{"formula": "spodiosite-type Ca₂(AsO₄)Cl", "xc": "r²SCAN", "11 component of the elastic stiffness tensor in Voigt notation [GPa]": 102, "12 component of the elastic stiffness tensor in Voigt notation [GPa]": 41.3, "13 component of the elastic stiffness tensor in Voigt notation [GPa]": 20.4, "22 component of the elastic stiffness tensor in Voigt notation [GPa]": 151, "23 component of the elastic stiffness tensor in Voigt notation [GPa]": 38.8, "33 component of the elastic stiffness tensor in Voigt notation [GPa]": 138}
{"formula": "trigonal CaMg₂F₆", "sg": "P3̄1m, trigonal", "xc": "r²SCAN", "bulk modulus B [GPa]": 82}
{"formula": "rhombohedral LaLuO₂", "sg": "R3̄m, rhombohedral", "xc": "r²SCAN", "11 component of the elastic stiffness tensor in Voigt notation [GPa]": 282, "12 component of the elastic stiffness tensor in Voigt notation [GPa]": 66.2, "13 component of the elastic stiffness tensor in Voigt notation [GPa]": 72.9, "33 component of the elastic stiffness tensor in Voigt notation [GPa]": 197, "44 component of the elastic stiffness tensor in Voigt notation [GPa]": 98.0, "14 component of the elastic stiffness tensor in Voigt notation [GPa]": 4.7}
{"formula": "tetragonal ZrAuSn₂", "sg": "P4/mmm, tetragonal", "xc": "r²SCAN", "Drude plasma energy ħΩ_p [eV]": 5.64, "rms Fermi velocity ⟨v_F²⟩^(1/2) [×10⁵ m/s]": 7.30, "bulk resistivity × electron mean free path [×10⁻¹⁶ Ω m²]": 12.7, "smallest principal plasma frequency [eV]": 5.60, "maximum plasma frequency [eV]": 5.66, "ρλ product along the best axis [×10⁻¹⁶ Ω m²]": 12.6}
{"formula": "monoclinic Ni₂IrSe₆", "sg": "C2/m, monoclinic", "xc": "r2SCAN+rVV10", "ε_2^inter(3 eV)": 9.1, "ε_2^inter(5 eV)": 4.5}
{"formula": "tetragonal SnGeO₄", "sg": "I4₁md, tetragonal", "case": "N_O, site 8b at 0 0.19 0.73", "xc": "r2SCAN with HSE06 band edges", "ZPL (h⁺ capture at q = -1) [eV]": 2.28, "lattice reorganization energy λ (h⁺ capture, initial q = -1) [eV]": 1.05, "average phonon energy ⟨ħω⟩ for hole trapping at a defect of charge -1 [meV]": 58, "lower limit of the Huang-Rhys parameter for hole capture at q = -1": 18.2, "classical hole capture barrier from the configuration coordinate diagram (initial charge -1) [eV]": 0.36, "vertical emission energy for radiative hole capture by the -1 state [eV]": 1.24}
{"formula": "triclinic K₂ZnSb(SH)S₃", "sg": "P1̄, triclinic", "case": "N_S, site 2i at 0.01 0.8 0.29", "xc": "r2SCAN with HSE06 band edges", "N_unpaired (q = -2)": 1}
{"formula": "monoclinic Y₂Mn₄Ga₃C₃", "sg": "C2, monoclinic", "xc": "r²SCAN", "mean atoms-in-molecules (AIM) basin volume for Y [Å3]": 14.0, "mean atoms-in-molecules (AIM) basin volume for Mn [Å3]": 10.9, "mean atoms-in-molecules (AIM) basin volume for Ga [Å3]": 19.1, "mean atoms-in-molecules (AIM) basin volume for C [Å3]": 11.6}
{"formula": "rhombohedral diyttrium carbide", "sg": "R3̄m, rhombohedral", "xc": "HSE", "mean atomic volume [Å³ per atom]": 23.1, "lab value": "volume = 22.71 Å³/atom (diffraction)"}
{"formula": "cubic Mg₆ZrO₈", "sg": "Fm3̄m, cubic", "case": "Zrᵢ, in the growth that favours it most", "xc": "r2SCAN with HSE06 band edges", "remark": "further charges may be stable; The perfect crystal gains by a distortion that a defect or a carrier set off in another calculation, so it is probably unstable at 0 K, and these numbers are for the undistorted form", "ΔH_f (E_F = E_VBM + E_g/2) [eV]": -3.46}
{"formula": "tetragonal BaTiO3", "sg": "P4mm", "case": "interstitial H", "xc": "DD-RSH-CAM", "remark": "By its imaginary polar vibration the perfect crystal would distort at 0 K, and these numbers are for the undistorted form", "(+/0) CTL above the VBM [eV]": 3.44}
{"formula": "trigonal SbTe", "sg": "P3̄m1, trigonal", "xc": "r2SCAN + spin-orbit coupling", "remark": "The undoped crystal's own electrons and holes change the coefficient by 10 μV/K or more up to 10¹⁹ per cm³ at 300 K, up to 10²⁰ at 600 K and up to 10²⁰ at 900 K, and the second set's often at heavier doping and lower temperature too. Those values hang on the overlap, and on giving electrons and holes the same relaxation time. r2SCAN can close a real gap. HSE06 gives these bands no gap", "Seebeck coefficient along a at zero doping and T = 300 K [μV/K]": 61, "Seebeck coefficient along a at zero doping and T = 600 K [μV/K]": 54}